First-principles data

crystal; space group; system; functional; remark; result; expt.
sinoite (disilicon dinitride oxide); -; -; r²SCAN+rVV10; -; total magnetic moment per atom 0.0 Bohr magnetons per atom; -
stibioclaudetite (AsO3Sb); -; -; r²SCAN+D4; -; Sb-s weight at the VB edge 8 %; -
Ba2CuO6Os; I4/mmm, #139; -; r²SCANh; -; "largest site-resolved magnetic moment 0.84 Bohr magnetons; magnetization 0.00 T"; -
Li (lithium metal); Im-3m, #229; under 3 GPa pressure; PET-OMAD-S (machine-learned potential); -; "Hill shear modulus 3.66 GPa; Young's modulus (Voigt–Reuss–Hill average) 10.41 GPa; C11 22.41 GPa; C12 21.85 GPa; C44 10.89 GPa; Hill-averaged Poisson ratio 0.421"; "Li (Im-3m) at ambient pressure: shear modulus = 2.83 GPa (acoustic pulse-echo); Li (bcc, Im-3m) at ambient pressure: Young's modulus = 11.7 GPa, C11 = 13.42 GPa (single crystal, 298 K, adiabatic), C12 = 11.44 GPa (single crystal, 298 K), C44 = 8.78 GPa (single crystal, 298 K), Poisson's ratio = 0.36 (polycrystal, derived from measured elastic moduli)"
α-SnSe; Pnma; sheet, 2 layers; rev-vdW-DF2; -; cleavage energy Ecl 0.5 J/m2; -
MgSiCl; P-3m1; -; r²SCAN+rVV10; -; total magnetic moment per atom 0.0 Bohr magnetons per atom; -
IrAsS; Pca21; -; r2SCAN; -; "D_calc 10.13 g/cm³; energy above the lowest-energy combination of other phases -167 meV/atom; cohesive energy of the solid 5.02 eV per atom"; IrAsS (pyrite-type derivative): density = 10.23 g/cm³ (298 K, X-ray density)
MgTa2O6; P-31m; -; PBE0; -; E_f -2.9 eV per atom; -
LiGaCl4 (lithium tetrachlorogallate); I-4, #82; -; r2SCAN; -; E_f -1.6 eV per atom; -
BaSSe2Sn; Pnma, #62; -; HSE06; -; theoretical band gap Eg 1.1 eV; -
RbC8; P6/mmm; (10-10) surface, 8.5 Å film; PW91; -; theoretical band gap Eg 0.0 eV; bulk RbC8 (Fddd): band gap = 0 eV (a metal, no gap)
P6Y; Pm-3m, #221; -; PET-OMat-S (machine-learned potential); -; lowest zone-centre optic mode frequency (negative when imaginary) -173.5 cm^-1; -
Au2Re3Se6; C2/c, #15; -; r2SCAN; -; "D_calc 8.72 g/cm³; energy above the lowest-energy combination of other phases 47 meV/atom; cohesive energy of the solid 4.39 eV per atom"; -
NiSi2 (nickel disilicide); Fm-3m, #225; under 4 GPa pressure; PBE; without LO-TO splitting; highest-frequency Γ mode without LO–TO splitting 333 cm^-1; -
rutile germania; P42/mnm, #136; -3.6% (001) biaxial strain, out-of-plane dimension fixed; rigid-ion Morse (force field); -; "strain energy per atom 54.14 meV/atom; mean in-plane stress (negative in compression) -28.30 GPa"; -
Au2MgSn3; Pn-3m, #224; -; r2SCAN; -; cell volume per atom 24 Å³/atom; -
Li2FeO3; P31; -; r²SCAN+U; -; "D_calc 3.90 g/cm³; energy above the lowest-energy combination of other phases 17 meV/atom"; -
Fe2O12Te4Zn; I-42d, #122; -; a learned potential, quasi-harmonic to first order, on a structure that the potential relaxed and DFT didn't; -; axial thermal expansivity (1/c)(dc/dT) at room temperature from an ML potential 16.7 ppm/K; -
CoO6SbSr2; P-1, #2; -; r²SCAN+U; -; "largest site-resolved magnetic moment 2.98 Bohr magnetons; magnetization 0.00 T; energy of the lowest non-ferromagnetic order relative to the ferromagnetic state -51 meV per magnetic atom"; -
Na2NiO2; Cmc21, #36; -; HSE06; -; theoretical band gap Eg 3.9 eV; -
GeSi2Sn; Fmm2, #42; uniaxially strained by -1% along [010]; PBEsol; -; "aggregate shear-wave velocity VS 2.795 km s⁻¹; Debye temperature ΘD from the average sound velocity 317.0 K"; -
Bi3GaO6; R3; -; r²SCAN+rVV10; -; theoretical band gap Eg 2.4 eV; -
α-germanium telluride; R3m, #160; -; PBE; -; cell volume per atom 28 Å³/atom; GeTe (Fm-3m): volume = 27.27 Å³/atom (diffraction)
Ag3AsO4 (silver(I) arsenate); P-43n, #218; -; r2SCAN; -; "D_calc 6.64 g/cm³; cohesive energy of the solid 3.60 eV per atom"; density = 6.66 g/cm³ (298 K)
zinc-blende ZnSe; F-43m; -; rSCAN; -; harmonic average of the effective mass of holes over crystal directions 0.278 mₑ; hole mass = 0.6 m_e (density-of-states)
wurtzite magnesium oxide; P63mc, #186; -; PBEsol; without LO-TO splitting; highest-frequency Γ mode without LO–TO splitting 520 cm^-1; MgO (rocksalt, Fm-3m): highest zone-centre phonon = 396 cm⁻¹ (single crystal, 300 K, infrared spectroscopic ellipsometry)
Cr2NiS2Se2; C2/m, #12; -; r2SCAN; -; E_f -0.8 eV per atom; -
B2 AlIr; Pm-3m, #221; -; LAK; -; cell volume per atom 14 Å³/atom; -
B4TaV; P6/mmm, #191; -; r2SCAN; -; bulk modulus B 304 GPa; -
O9Po3W; R-3, #148; -; r2SCAN; -; total magnetic moment per atom 0.0 Bohr magnetons per atom; -
PbTe (lead telluride); P-6m2, #187; -; PBE; -; E_f -0.3 eV per atom; PbTe (Fm-3m): formation enthalpy = -70.7 kJ/mol (298 K)
BiGaO3; Cm; -; r²SCAN+rVV10; -; cell volume per atom 13 Å³/atom; -